Calculations on Ba₄PI₃ (Cmmm, #65) with r2SCAN+rVV10 yield a DOS at E_F with SOC of 0.40 per eV per atom.
With HSE06, we obtain for KCuP₃O₉ (P1, #1) a magnitude of the largest Cu magnetic moment within atomic spheres of 0.82 Bohr magnetons.
Calculations on Fe2VGa (Fm-3m) with r2SCAN yield a single-axis rms displacement u_rms (Fe, 298 K) of 0.065 Å, a single-axis rms displacement u_rms (V, 298 K) of 0.063 Å and a single-axis rms displacement u_rms (Ga, 298 K) of 0.067 Å.
Calculations on Co (P4132) with HISS yield a calculated band gap E_g of 0.00 eV. Measurements on Co (P63/mmc) find a band gap of 0 eV (a metal, no gap).
Calculations on cyclohexaselenium (Se) (under 4.5 GPa) with vdW-DF3-opt2 yield a volume per atom of 22.3 Å³ per atom. In experiments on Se (R-3) at ambient pressure, the volume is 27.51 Å³/atom (diffraction).
With SG4, we obtain for Zr₈Rh₂FeNi (P42₁2, #90) (-0.75% (001) biaxial strain) an electronic DOS in a window of about ±0.4 eV centered on the Fermi energy of 1.177 states/eV per atom.
With PBEsol, we obtain for Ti₂LiAl₃ (Cmmm, #65) a lowest zone-center optical phonon frequency (negative if imaginary) of 180.9 cm-1, a λ of 0.195 and an electronic mean free path at room temperature of 9.564 nm.
Calculations on Au₂HgCl₃I (P1, #1) with r2SCAN yield a static relative permittivity of 10.5.